Computed values

According to HSE06 hybrid DFT, TlGdSiSe$_{4}$ (P2$_{1}$, monoclinic) has a theoretical least direct gap of 2.83 eV and a theoretical band gap with spin-orbit coupling of 2.57 eV.
At the r2SCAN meta-GGA level, FeAs2 (Pnnm) shows a volume of 15 Å³/atom. Experimentally, it has a volume of 15.24 Å³/atom (diffraction).
According to HSE06 + spin-orbit coupling, Pt$_{4}$SeS$_{3}$ (P$\bar{4}$m2, tetragonal) has a undoped conductivity over relaxation time (900 K) of 0.0017 ×10¹⁸ per Ω m s.
According to r2SCAN+rVV10, P42/mnm TaO2(100) on I-42d ZnSnSb2(110) has a shortest distance across of 2.19 Å and an interface dipole of 0.00 eV.